First-principles data

Formula & Symmetry & System & Theory & Remark & Result & lab value \\
\hline
Li$_{2}$VO$_{2}$(PO$_{4}$) & Pna2$_{1}$, orthorhombic & - & r²SCAN & - & average vibrational frequency of the lithium atoms 332 1/cm; average vibrational frequency of the vanadium atoms 376 1/cm; average vibrational frequency of the phosphorus atoms 633 1/cm; average vibrational frequency of the oxygen atoms 499 1/cm & - \\
Na2MnTe2 & Ibam & at 300 K & r2SCAN+rVV10 & - & lattice thermal conductivity 1.3 W/m·K; κ$_{L}$ (isotopically pure) 1.3 W/m·K; lattice thermal conductivity κ$_{L}$ for 100 nm grains 0.93 W/m·K; lattice component of thermal diffusivity 0.94 mm²/s; volumetric heat capacity at constant volume 1.40 MJ/(m³ K); heat-capacity-weighted mean anharmonic linewidth relative to frequency (%) 3.7 & - \\
Y$_{4}$Zr$_{3}$O$_{12}$ & P$\bar{1}$, triclinic & - & HSE & - & calculated direct band gap 5.88 eV; bandgap calculated with spin–orbit coupling (SOC) 5.87 eV & - \\
double perovskite Sr$_{2}$YOsO$_{6}$(010) surface & - & terminated by O over O and Sr & r²SCAN & - & surface relaxation Δz of the outer O atoms (relative to the slab center, outward positive) -0.35 Å & - \\
La$_{2}$MgO$_{2}$Se$_{2}$ & P$\bar{4}$m2, tetragonal & at 300 K & r²SCAN & - & wavenumber below which modes carry 50% of the heat in a polycrystal with 100 nm grains 86 1/cm; wavenumber below which modes carry 90% of the heat in a polycrystal with 100 nm grains 349 1/cm & - \\
CoAgCu3 & R3m & - & EAM (force field) & - & K$_{0}$ 127 GPa & - \\
γ-Ge3N4 & Fd-3m & -2% uniaxial strain along [001] & GGA-PBEsol & without LO-TO splitting & maximum zone-center phonon frequency (no LO-TO splitting) 836 1/cm & unstrained Ge3N4 (Fd-3m): highest zone-centre phonon = 856 cm⁻¹ (powder, Raman spectroscopy) \\
Ti4ZnN2 & Cmcm & - & r²SCAN & - & ρλ product along the least favorable axis 46.2 ×10⁻¹⁶ Ω m² & - \\
alpha-alumina & R$\bar{3}$c, rhombohedral & interstitial hydrogen neighboring interstitial hydrogen & HSE & - & metastable ε(+/2+) − E$_{v}$ 6.32 eV; metastable E$_{c}$ − ε(+/2+) 1.78 eV; metastable ε(0/+) − E$_{v}$ 1.92 eV; metastable E$_{c}$ − ε(0/+) 6.19 eV; metastable ε(2-/-) − E$_{v}$ 5.17 eV; metastable E$_{c}$ − ε(2-/-) 2.94 eV & - \\
Ca$_{2}$AuZn$_{3}$ & R$\bar{3}$m, rhombohedral & - & TPSS & - & V/N 20 Å^3/atom & - \\
PdAlO$_{2}$ & P6$_{3}$/mmc, hexagonal & on the lattice of PdGaO2 & HSE & - & near-Fermi-level density of states (DOS, window half-width ≈ 0.2 eV) 0.085 states/eV per atom & - \\
ZnCN$_{2}$ (zinc cyanamide) & I$\bar{4}$2d, tetragonal & copper-for-zinc substitution & DD-RSH-CAM & further charges may be stable & ε(0/+) − E$_{v}$ 0.80 eV; E$_{c}$ − ε(0/+) 5.50 eV; ε(-/0) − E$_{v}$ 4.25 eV; E$_{c}$ − ε(-/0) 2.05 eV & - \\
TiSiC$_{2}$ & P6$_{3}$mc, hexagonal & - & r²SCAN & - & calculated smallest valence-to-conduction band gap at the same k-point 1.218 eV & - \\
RbIn(SeO$_{3}$)$_{2}$ & Pnma, orthorhombic & - & r²SCAN & - & average vibrational frequency of the rubidium atoms 74 1/cm; average vibrational frequency of the indium atoms 167 1/cm; average vibrational frequency of the selenium atoms 253 1/cm; average vibrational frequency of the oxygen atoms 424 1/cm & - \\
bixbyite In2O3 & Ia-3 & C on O's site & HSE & C_O(+6) may not be converged & metastable ε(5+/6+) − E$_{v}$ 1.45 eV; metastable E$_{c}$ − ε(5+/6+) 1.16 eV & - \\
Ti$_{2}$N$_{2}$S(10$\bar{1}$1) surface & P6$_{3}$/mmc, hexagonal & terminated by N over TiNS & r²SCAN & - & azimuthally averaged tensile surface stress 0.5 N/m & - \\
Tl3SeCl & C2/m & - & r2SCAN+rVV10 & - & lowest zone-center optical phonon frequency (negative if imaginary) 17.69 1/cm & - \\
Na$_{3}$OCl & Pm$\bar{3}$m, cubic & fluorine-for-oxygen substitution, in the growth that favours it most & r2SCAN with HSE06 band edges & further charges may be stable & energy of formation for net charge +1 with the electron chemical potential at the VBM -2.47 eV; energy of formation for net charge 0 with the electron chemical potential at the VBM 1.09 eV & - \\
Y$_{5}$Ge$_{2}$Bi$_{2}$ & Cmce, orthorhombic & - & r2SCAN+rVV10 & - & real dielectric function ε$_{1}$(633 nm) 6.5; ε$_{2}$ at 633 nm 16 & - \\
Ti$_{3}$CN$_{2}$ & I4/mmm, tetragonal & - & vdW-DF-C09 & - & near-Fermi-level density of states (DOS, window half-width ≈ 0.2 eV) 0.350 states/eV per atom & - \\
CsPdBr$_{3}$(010) surface & C2/m, monoclinic & 5.4 Å film & HSE & - & calculated smallest valence-to-conduction band gap at the same k-point 3.079 eV & - \\
Ca3MnO4 & Cmmm & - & HSE & - & calculated direct band gap 4.69 eV & - \\
In$_{3}$AlSb$_{4}$ & P$\bar{4}$3m, cubic & vacant aluminum site, in the growth that favours it most & r2SCAN+rVV10 with HSE06 band edges & - & energy of formation for net charge -3 with the electron chemical potential at the VBM 3.44 eV & - \\
weberite lead antimonate & Ima2, orthorhombic & - & r²SCAN & - & high-frequency dielectric constant ε$_{∞}$ 4.97; ionic dielectric constant 19.2; refractive index (RI) 2.23; Δn 0.027; sub-bandgap reflectance 0.145; electronic polarizability 21.1 Å³ per formula unit & - \\
KTlRuCl$_{6}$ & C2, monoclinic & - & r2SCAN+rVV10 & - & electron effective mass along b 12 m_0; conduction-band effective mass at 14° from [101] 19 m_0; conduction-band effective mass at 3° from [10$\bar{1}$] 25 m_0 & - \\
Nb$_{4}$Te$_{17}$I$_{4}$ & C2/c, monoclinic & - & r2SCAN+rVV10 & - & energy above hull (E$_{hull}$) 4 meV/atom; E$_{coh}$ per atom 3.38 eV atom⁻¹; density ρ 5.85 g/cc; formation energy per atom including spin-orbit coupling -0.356 eV atom⁻¹ & - \\
tetragonal MoO$_{2}$(101) grown on rhombohedral ZrCl$_{2}$(0001) & - & - & r2SCAN+rVV10 & this method failed a lab check: work of separation & work of separation 0.38 J m⁻² & - \\
β-tin tetraborate & - & indium-for-tin substitution, in the growth that favours it most & r2SCAN with HSE06 band edges & - & midgap formation energy 0.98 eV & - \\
Au$_{2}$In$_{2}$Se$_{3}$S & C2, monoclinic & - & r2SCAN+rVV10 and r2SCAN & signs depend on the cell's orientation & piezo constant e34 -0.18 C m⁻²; piezo constant e36 -0.02 C m⁻² & - \\
CrRh4Pt & Pmmm & - & r²SCAN & - & rigidity modulus 136 GPa; Young's modulus of elasticity 345 GPa; lateral contraction ratio ν 0.27; density ρ 13.1 g/cc; bulk modulus B 248 GPa; universal anisotropy index A^U 0.34 & - \\
SrMgF4 & Cmc21 & O on F's site, site 4a at 0 0.08 0.57 & r2SCAN with HSE06 band edges & further charges may be stable & PL band width W(300 K) for electron capture by the 0 state 0.85 eV & - \\
Mg$_{2}$Ga$_{2}$S$_{5}$ & P$\bar{3}$m1, trigonal & - & DD-RSH-CAM with spin-orbit coupling & - & calculated bandgap difference (lowest direct − fundamental, DD-RSH-CAM) 0.00 eV & - \\